Computed values

RbAg2PSe2S2 (C2) by r2SCAN+rVV10 → number of 4p electrons per rubidium atom in filled states 6.0, occupied Rb 4p band centre relative to the VBM -11.07 eV, number of 4d electrons per silver atom in filled states 9.8, occupied Ag 4d band centre relative to the VBM -3.95 eV, number of 3p electrons per phosphorus atom in filled states 2.9, number of 4p electrons per selenium atom in filled states 4.6
Mg2Cd3STe4 (R3m) by HSE06 → frequency of the lowest Γ-point optical mode (negative values denote imaginary frequencies) 22.72 cm^-1
InICl2 (P-1) by r2SCAN+rVV10 → I quadrupolar coupling constant C_Q (absolute value) 791 MHz, highest-frequency I NQR line 232 MHz
Zr2ScAl9 (P-3m1) by PBEsol → formation energy -0.5 eV per atom
Rb8Br5Cl3 (R-3m) by r2SCAN+rVV10 → V_zz(Cl) 0.28 ×10²¹ V/m², electric field gradient asymmetry η at the chlorine nucleus 0.94, Cl quadrupolar coupling constant C_Q (absolute value) 0.543 MHz, highest-frequency Cl NQR line 0.309 MHz
BaLaAgS3 (Cmcm) by r2SCAN+rVV10 and r2SCAN → mean energy of the longitudinal polar phonons 30 meV
ZrVSn (I4/mmm) by HSEsol+SOC → frequency of the lowest Γ-point optical mode (negative values denote imaginary frequencies) 97.97 cm^-1
Cu2InGaSe2S2 (Fmm2) by PBEsol → atomic volume 21 Å³/atom
CaVOS2 (C2/m) by r2SCAN → formation energy -2.0 eV per atom
a-La18.18O63.64Si18.18, P atom occupying a La site, mean over sites by r2SCAN (remark: the same calculation in HSE06 failed its lab check; a learned potential made the glass) → ε(2+/+) − E_v 3.39 eV, ε(+/0) − E_v 1.30 eV, acceptor ionization energy (0/-) 3.84 eV, ε(2+/0) − E_v 2.34 eV
C4H14MnN8O6 (P-1), (121) surface plane, top layer O, then H by r2SCAN+rVV10 → site-projected magnetic moment of the outermost Mn atoms 4.09 μB
La2Ge2Se (R-3m), +0.75% shear strain between [0001] and [11-20] by r2SCAN (remark: without LO-TO splitting) → ω_max(Γ) 168 cm^-1
half-Heusler DyAuPb, electrons in the conduction band by HSE06 → Seebeck coefficient (1e+18 cm⁻³ doping, 300 K) -64 μV/K, Seebeck coefficient (1e+19 cm⁻³ doping, 300 K) -193 μV/K, Seebeck coefficient (1e+20 cm⁻³ doping, 300 K) -130 μV/K, Seebeck coefficient (1e+21 cm⁻³ doping, 300 K) -30 μV/K
GdCu2Ge2 (I4/mmm) by r2SCAN → number of 5d electrons per gadolinium atom in filled states 2.3, centroid of the occupied Gd 5d PDOS (E_F = 0) -2.91 eV, number of 4f electrons per gadolinium atom in filled states 7.1, centroid of the occupied Gd 4f PDOS (E_F = 0) -5.56 eV, number of 3d electrons per copper atom in filled states 9.7, centroid of the occupied Cu 3d PDOS (E_F = 0) -3.60 eV
Sc6Se2S3 (C2/m) by r2SCAN → average atomic basin volume of scandium from Bader analysis 13.8 Å³, average atomic basin volume of selenium from Bader analysis 29.5 Å³, average atomic basin volume of sulfur from Bader analysis 25.4 Å³
KCuSc2Se4 (Cmcm) by HSE06 → atomic volume 23 Å³/atom
hexagonal zinc telluride (P63mc), +3% uniaxial strain along [0001] by r2SCAN+D3(BJ) → atomic volume 28 Å³/atom [expt.: unstrained ZnTe (P63mc): volume = 27.59 Å³/atom (diffraction)]
Pd6BiSe2 (I4mm) by PBEsol+DMFT at 600 K with a fixed double counting → percentage of magnetic-ion-derived states at the poorer edge of the DMFT gap E_g, reported as 0 if E_g is zero or set by a wide band 0.00 %
CoAlCrBSe6 (P-1) by r2SCAN+rVV10 → atomic volume 21 Å³/atom
CuGa12Al6 (R-3) by r2SCAN → unscreened Drude ħω_p 5.43 eV, lowest plasmon energy ħω_pl 14.20 eV, negative of the ratio of the real to the imaginary part of the permittivity at 633 nm 1.1, absorptance averaged over the solar spectrum in the opaque limit 18 %, VLT (10 nm film) 11 %, spectral width of the hyperbolic regime 0.00 eV
amorphous La41Si40Zr19 oxide by r2SCAN+rVV10 (remark: a learned potential made the glass; this method failed its lab check; its conductivities tend to be low) → thermal conductivity (Allen-Feldman, 100 K) 0.365 W/m-K, thermal conductivity (Allen-Feldman, 150 K) 0.483 W/m-K, thermal conductivity (Allen-Feldman, 200 K) 0.562 W/m-K, thermal conductivity (Allen-Feldman, 250 K) 0.617 W/m-K, thermal conductivity (Allen-Feldman, 400 K) 0.709 W/m-K, thermal conductivity (Allen-Feldman, 500 K) 0.740 W/m-K
Rb3Pb2PaO6 (P-3m1) by r2SCAN → formation energy -2.2 eV per atom
BaZn2GeAs (I4mm) by SevenNet-0 (machine-learned potential) → atomic volume 23 Å³/atom
Be3AlN3 (R3m) by r2SCAN → mass per unit volume 3.16 g/cm³, decomposition energy (negative if stable) 89 meV/atom, crystal binding energy relative to isolated atoms 5.43 eV per atom
In2GaAlP3Sb (Cm) by HSE06 → shortest center-to-vertex distance in the Al coordination polyhedron 2.408 Å, maximum first-shell Al–neighbour separation r_max 2.606 Å
C14H14O2 (P-1) by r2SCAN+rVV10 → elastic tensor component C24 0.0 GPa, elastic tensor component C25 0.9 GPa, elastic tensor component C26 2.2 GPa, elastic tensor component C34 2.3 GPa, elastic tensor component C35 -4.0 GPa, elastic tensor component C36 -1.5 GPa
Ca2MgPt2Al3 (Cm) by r2SCAN → interband ε_2 at 3 eV 9.6, interband ε_2 at 5 eV 4.4
AgAlSiSe4 (I-4) by SCAN (remark: doubtful: it includes the strain energy of another functional's geometry) → formation energy -0.6 eV per atom
BaCaAgBi (F-43m) by r2SCAN+rVV10 → number of 6p electrons per bismuth atom in filled states 4.7, occupied Bi 6p band centre relative to the VBM -2.14 eV
IrCuNi2Al4 (R-3m) by HSE06 → atomic volume 13 Å³/atom
calcium indium oxide (Cmcm) by r2SCAN → energy above the convex hull 14 meV/atom, crystal binding energy relative to isolated atoms 4.86 eV per atom, mass per unit volume 6.26 g/cm³
CsK4GaO4 (Pbca) by r2SCAN → Ga quadrupolar coupling constant C_Q (absolute value) 2.30 MHz, highest-frequency Ga NQR line 1.27 MHz